Simulation summary

Calculations on a Cl dopant on a P site in chalcopyrite magnesium silicon phosphide (on 1 of 32 sublattice sites) with HSE06 yield a computed widest gap near the Fermi level of 1.127 eV. Measurements on undoped MgSiP2 (I-42d) find a band gap of 2.2 eV. Calculations on a vanadium dopant on an In site in c-indium oxide (crystallographic site 24d, x/a = 0.28, y/b = 0, z/c = 0.25) with r2SCAN with HSE06 band edges (remark: further charges may be stable) yield a unpaired electrons (charge +2) of 0.00 and a unpaired electrons (charge +1) of 1. Calculations on Zn2CoTeO6 (space group C2/c) (300 K) with r2SCAN+U yield a lattice thermal conductivity of 11 W/(m K), an isotopically pure lattice thermal conductivity of 11 W/(m K), a lattice thermal conductivity in 100 nm grains of 5.3 W/(m K), a lattice thermal diffusivity of 4.0 mm²/s, an isochoric heat capacity of 2.74 MJ/(m³ K) and a heat capacity weighted anharmonic linewidth percent of frequency of 1.7. With r2SCAN+rVV10, we obtain for Cs8Sb2S (space group Immm) an energy above hull of 21 meV/atom, a cohesive energy of 2.10 eV/atom, a density of 4.33 g/cm³ and a formation energy with spin-orbit coupling of -0.751 eV/atom. With SOGGA, we obtain for Ta3MoGe2C2 (space group P3m1) a volume of 14 Å³ per atom. With r²SCAN, we obtain for Ca2RuRhGe2 (space group P-4m2) an absorption of a small sphere in water (400 to 700 nm) of 18 μm²/μm³ and an absorption of a small sphere in water (700 to 1350 nm) of 4.9 μm²/μm³. Calculations on santite (KB5O6(OH)4·2H2O) with r2SCAN+rVV10 yield a shear modulus of 9.7 GPa, a Young's modulus of 26.1 GPa, a Poisson ratio of 0.35, a density of 1.82 g/cm³, a hydrostatic bulk modulus of 27.7 GPa and a universal anisotropy index of 3.8. Experimentally, it has a density of 1.74 g/cm³ (santite, measured specific gravity). Calculations on Sc2InSn (space group P4/mmm) with r²SCAN yield an electrons per atom (filled shells, Sn 5s) of 1.4, a band centre from the Fermi level (filled shells, Sn 5s) of -7.88 eV, an electrons per atom (filled shells, Sn 5p) of 3.0 and a band centre from the Fermi level (filled shells, Sn 5p) of -3.02 eV. With r²SCAN, we obtain for intermetallic BaNi2Zn (space group R-3m) a computed band gap of 0.0 eV. With r²SCAN, we obtain for NbFeRh6 (space group P4/mmm) a width of hyperbolic range of 0.00 eV and a mean interband ε2 from 800 to 2500 nm of 63. With r2SCAN+U, we obtain for FeZr3F15 (space group R-3c) a mean Bader charge (Fe) of 2.19 e, a mean Bader charge (Zr) of 2.95 e and a mean Bader charge (F) of -0.74 e. Calculations on PbScF7 (lead scandium fluoride) (space group P-1) with r²SCAN yield a bulk modulus of 31 GPa. Calculations on C8H12MgN2O8 (space group P21/c) with r2SCAN+rVV10 yield a quadrupole coupling size (Mg) of 2.48 MHz and a highest NQR line (Mg) of 0.682 MHz. Calculations on Cu3TiTe2Se2 (space group Cmm2) with r²SCAN yield a states at Fermi level with spin-orbit coupling of 0.67 per eV per atom. Calculations on MgZr5N6 (magnesium zirconium nitride) (space group C2/m) with r²SCAN yield a bulk modulus of 245 GPa. With r2SCAN+rVV10 with HSE06 band edges, we obtain for a P dopant on a N site in C14H10N6S4Zn (space group P2_12_12) (4c site (0.05, 0.88, 0.98)) a transition level above valence band (+1/0) of 1.29 eV and a transition level below conduction band (+1/0) of 1.34 eV.